Calculated properties

stannite Cu2ZnGeSe4 [I-42m]
functional: PET-MAD-S 1.6 (machine-learned potential)
volume: 21.8 Å3/atom
experiment: volume = 21.73 Å³/atom (diffraction)

ordered Sr2Zn0.5Cd0.5 [Cmmm]
functional: r2SCAN
volume: 39.1 Å3/atom

orthorhombic PrFeO3
functional: r2SCAN+U
volume: 12.1 Å3/atom
experiment: volume = 11.90 Å³/atom (diffraction)

Lu2WO6 [P2/c]
functional: r2SCANh
volume: 11.9 Å3/atom
experiment: volume = 11.96 Å³/atom (300 K, diffraction)